First-principles data

We ran r²SCAN+U on a chemically disordered alloy of LaRh$_{0.25}$Ti$_{0.75}$O$_{3}$ (Pnma) and found that its volume is 12.8 Å³/atom.

When C$_{4}$Nb$_{3}$V$_{3}$ (Amm2) is calculated with PET-MAD-S 1.6 (machine-learned potential), the volume is 10.8 Å³/atom.

We ran r²SCAN+U on Cu$_{3}$Ga$_{2}$O$_{18}$Se$_{6}$ (P2$_{1}$/c) and found that its volume is 13.2 Å³/atom. When Cu3Ga2O18Se6 (P21/c) is measured, the volume is 13.08 Å³/atom (293 K, diffraction).

When Ca$_{5}$Ga$_{2}$Zn (I4/mcm) is calculated with r²SCAN, the volume is 29.5 Å³/atom.

We ran GGA-PBEsol on Heusler Co$_{2}$FeGe (Fm-3m) (+1.2% uniaxial strain parallel to [110]) and found that its volume is 11.3 Å³/atom.

We ran rVV10 on Bi$_{2}$Pb$_{2}$STe$_{4}$ (R3m) and found that its volume is 35.0 Å³/atom.

When C16H10CrO6S (P21/m) is calculated with r²SCAN+rVV10, the volume is 11.6 Å³/atom.

When Hf$_{2}$Mn$_{3}$Ni (R-3m) is calculated with GGA-PBEsol, the volume is 13.4 Å³/atom.

We ran r²SCAN on MgCd2S2Te (P3m1) (+1.5% biaxial strain in the (0001) plane) and found that its volume is 28.1 Å³/atom.

We ran r²SCAN+D3(BJ) on C$_{8}$H$_{8}$BrNO$_{2}$ (P2$_{1}$) (external pressure of 4 GPa) and found that its volume is 8.6 Å³/atom. As measured, C8H8BrNO2 (P21) at ambient pressure has a volume of 10.97 Å³/atom (296 K, diffraction).

When CaAl2I8 (C2/m) is calculated with r²SCAN+rVV10, the volume is 41.8 Å³/atom.

When Na$_{6}$O$_{6}$Os (R-3) is calculated with r²SCAN, the volume is 12.7 Å³/atom.

We ran HSE on MoSi$_{4}$W (P4/mmm) and found that its volume is 13.3 Å³/atom.

When monoclinic Rb3Dy2ErO6 (C2/m, No. 12) is calculated with r²SCAN, the volume is 16.9 Å³/atom.

When Sr5Mo2N7 (P-1) is calculated with r²SCAN+rVV10, the volume is 17.6 Å³/atom. Experimentally, it has a volume of 17.53 Å³/atom (diffraction).

We ran PET-OMat-S (machine-learned potential) on AuMgPtTa (P4mm) and found that its volume is 16.9 Å³/atom.